DFT results

HSEsol predicts that GdNi in Cmcm has a spin magnetic moment μ_S on the gadolinium atom of 7.12 Bohr magnetons and a spin magnetic moment μ_S on the nickel atom of 0.13 Bohr magnetons. When it is measured, the ordered moment is 0.12 μB (for Ni, roughly, spin and orbital parts together, opposite to the Gd moments, at 25 K, by x-ray magnetic circular dichroism, on a polycrystal).